Calculated properties

Mg2 Sr1 Zn2 (#139) by DFT (r2SCAN) → volume 24.0 Å³ per atom
Ag6 Au3 Bi1 Sn2 (#156) by r2SCAN+rVV10 → volume 19.4 Å³ per atom
Cr2Hf2C3 (R3m) by MACE-MPA-0 (machine-learned potential) → volume 11.4 Å³ per atom
Br4 Cl1 Cs8 H3 (#166) by r2SCAN+rVV10 → volume 40.7 Å³ per atom
O3 Sr1 Zr1 (#62), uniaxially strained by +1.2% along [100] by DFT (r2SCAN) → volume 14.0 Å³ per atom [measured: unstrained O3 Sr1 Zr1 (Pnma): volume 13.79 Å³/atom (diffraction)]
C16H11N5S2 (P-1) by r2SCAN+rVV10 → volume 10.4 Å³ per atom
CeFe2TiO6 (P21/c) by r2SCAN+U → volume 11.6 Å³ per atom
Al1 Ga1 In2 P3 Sb1 (#8), (001) biaxial strain, ε = -1% by DFT (PBEsol) → volume 24.5 Å³ per atom
Cs3Cu2NpBr9 (C2/m) by r2SCAN+rVV10 → volume 31.9 Å³ per atom
Pb4SSeTe2 (P4/mmm) by DFT (PBEsol) → volume 30.5 Å³ per atom
Cu2 La5 Pd1 (#140) by DFT (r2SCAN) → volume 27.7 Å³ per atom
Al1 Hf1 Si1 (#43) by DFT (r2SCAN) → volume 17.2 Å³ per atom
Ag5Se2Cl (C2/m) by DFT (PBEsol) (remark: doubtful: it relaxed to a cell whose proportions differ from the given one's by over 8%) → volume 20.1 Å³ per atom
Ba1 Ga1 Pt1 (#194) by vdW-DF2 → volume 29.5 Å³ per atom
As1 Ge2 Ti3 Zr3 (#189), (0001) biaxial strain, ε = +1% by DFT (r2SCAN) → volume 18.1 Å³ per atom
Al1 C1 La1 Y2 (#123) by DFT (r2SCAN) → volume 25.2 Å³ per atom